DFT (PBEsol) predicts that Sb substituting for Sn in A15 Nb3Sn [Pm-3n] (1 in 8) has a substitution energy of -0.47 eV.
HISS+SOC gives BeCd₃Te₃S [R3m] a calculated band gap of 1.90 eV.
r2SCAN meta-GGA predicts that CaRh₂GaSi [I4mm] has an interband ε2 (0.5 eV) of 37, an interband ε2 (0.75 eV) of 23, an interband ε2 (1 eV) of 14, an interband ε2 (1.25 eV) of 15, an interband ε2 (1.5 eV) of 23 and an interband ε2 (2 eV) of 17.
PBEsol with the coupling to phonons gives Pd₄Cu₂AgH₃ [I4mm] a Sommerfeld coefficient γ of 6.74 mJ/(mol K²).
HLE17 predicts that MoReS₄ [P6̄m2] has a density of states within about 0.2 eV of the Fermi level of 0.425 states/eV per atom, a spin polarisation near the Fermi level of 69.48 % and a largest spin moment on one atom of 0.813 μB.
r2SCAN meta-GGA gives Zr₂FeNiSb₂ [I4̄2d] a distance to the next valence band of 0.00 eV.
r2SCAN meta-GGA predicts that Y₄NbV₃Si₄ [I4̄2m] (remark: doubtful) has a lowest optical phonon at the zone centre (negative if imaginary) of 119.1 cm⁻¹.
r2SCAN meta-GGA gives Ni₇Pt₅ [C2/m] a states at Fermi level with spin-orbit coupling of 0.88 per eV per atom and a cohesive energy with spin-orbit coupling of 4.88 eV/atom.
MS1 gives a (101̄0) slab of RuAl₆Si₂ [P6̄2m] (17.5 Å thick) (remark: doubtful: it includes the strain energy of another functional's geometry) a surface energy of 0.84 J/m².
HSE06 + spin-orbit coupling predicts that CB electrons in Bi₄O₇ [P1̄] has a Seebeck coefficient at 600 K (doping 1e+18 per cm³) of -614 μV/K, a Seebeck coefficient at 600 K (doping 1e+19 per cm³) of -416 μV/K, a Seebeck coefficient at 600 K (doping 1e+20 per cm³) of -222 μV/K and a Seebeck coefficient at 600 K (doping 1e+21 per cm³) of -62 μV/K.
r2SCAN meta-GGA predicts that Cs2NaSbF6 [R-3m] has an energy above hull of 86 meV/atom, a cohesive energy of 3.80 eV/atom, a density of 4.44 g/cm³ and a formation energy with spin-orbit coupling of -2.769 eV/atom.
r2SCAN meta-GGA gives Pd₂Pt₈Al [Immm] an energy of formation of -0.21 eV per atom.
r2SCAN meta-GGA gives LaY2Pd4Ga2 [C2/m] a bulk modulus of 96 GPa.
r2SCAN+U gives CuPt₃O₄ [Cmmm] a bulk modulus of 191 GPa.
r2SCAN+rVV10 predicts that MgInF₃ [C2/m] has a quadrupole coupling size (In) of 260 MHz and a highest NQR line (In) of 43.2 MHz.
r2SCAN meta-GGA predicts that Ba3Ag3In2 [Cmcm] has a volume of 32.1 Å³ per atom.
r2SCANh predicts that ordered Ba₀.₂₅Sr₀.₇₅ZrO₃ [P4/mmm] (remark: without LO-TO splitting) has a top optical phonon of 797 cm⁻¹.
r2SCAN meta-GGA predicts that Bi4Ta2O11 [P-1] (remark: without LO-TO splitting) has a top optical phonon of 902 cm⁻¹.
r2SCAN meta-GGA gives Mn₃Pt [P6₃/mmc] (remark: metallic, and in good metals electrons carry most of the heat) a bulk over shear modulus of 1.82, a longitudinal sound speed of 4.50 km/s, a transverse sound speed of 2.53 km/s, a mean sound speed of 2.82 km/s, a Debye temperature of 344 K and a minimum lattice thermal conductivity of 0.89 W/(m K).
r2SCAN meta-GGA gives RbSm₂CuS₄ [Cmcm] (for T = 600 K) a lattice thermal conductivity within one 100 nm grain (a) of 1.5 W/(m K), a lattice thermal conductivity within one 100 nm grain (b) of 0.80 W/(m K) and a lattice thermal conductivity within one 100 nm grain (c) of 0.92 W/(m K).
r2SCAN+U+rVV10 predicts that MoF₄ [P1] has an energy above hull of 22 meV/atom and a density of 4.63 g/cm³.
r2SCAN + spin-orbit coupling predicts that YCuHfS4 [Imma] (remark: The undoped crystal's own electrons and holes change the coefficient by 10 μV/K or more up to 10¹⁹ per cm³ at 600 K and up to 10²⁰ at 900 K, and the second set's often at heavier doping and lower temperature too. Those values, of which some even have their sign reversed, hang on the gap, and on giving electrons and holes the same relaxation time. r2SCAN usually makes a gap too narrow. HSE06 gives these bands a gap of 0.99 eV) has a undoped carriers of each sign (300 K) of 3.9e+16 per cm³, a undoped carriers of each sign (600 K) of 1.9e+18 per cm³ and a undoped carriers of each sign (900 K) of 1e+19 per cm³.
r2SCAN meta-GGA gives ScRu₃Sn₂ [P3̄m1] an electrons per atom (filled shells, Sn 5p) of 2.6 and a band centre from the Fermi level (filled shells, Sn 5p) of -3.78 eV.
r2SCAN+rVV10 gives the hexagonal Zr₅Al₃C (0001)/orthorhombic V₂MoO₈ (010) interface a shortest distance across of 2.04 Å.
r2SCAN meta-GGA predicts that Zn2MoO4(SeO3) [P21] has an elastic constant (C46) of 0.4 GPa.
MACE-MPA-0 (machine-learned potential) gives ScMn₂Ge₄ [I4/mmm] a volume of 16.3 Å³ per atom.
r2SCAN meta-GGA gives cubic boracite Mg₃B₇O₁₃Cl a volume of 9.1 Å³ per atom. Experimentally, it has a volume of 9.23 Å³/atom (diffraction).
r2SCAN meta-GGA predicts that Y₃Pd₃Ga₂ [Cmcm] has a mean Bader charge (Y) of 1.66 e, a mean Bader charge (Pd) of -1.45 e and a mean Bader charge (Ga) of -0.32 e.
r2SCAN meta-GGA gives NiPt₇ [P4̄3m] an energy of formation of -0.05 eV per atom.
HSE06 + spin-orbit coupling gives CB electrons in antiperovskite Sr₃SbN a Seebeck coefficient at 300 K (doping 1e+18 per cm³) of -397 μV/K, a Seebeck coefficient at 300 K (doping 1e+19 per cm³) of -209 μV/K and a Seebeck coefficient at 300 K (doping 1e+20 per cm³) of -70 μV/K.
r2SCAN meta-GGA gives HfZr3Co2 [Fmm2] a Neel temperature of 176 K, a mean field temperature of 225 K, a magnon bandwidth of 227 meV and a fastest magnon speed of 75 km/s.
r2SCAN meta-GGA gives Au7Al [Fm-3m] an energy of formation of -0.08 eV per atom.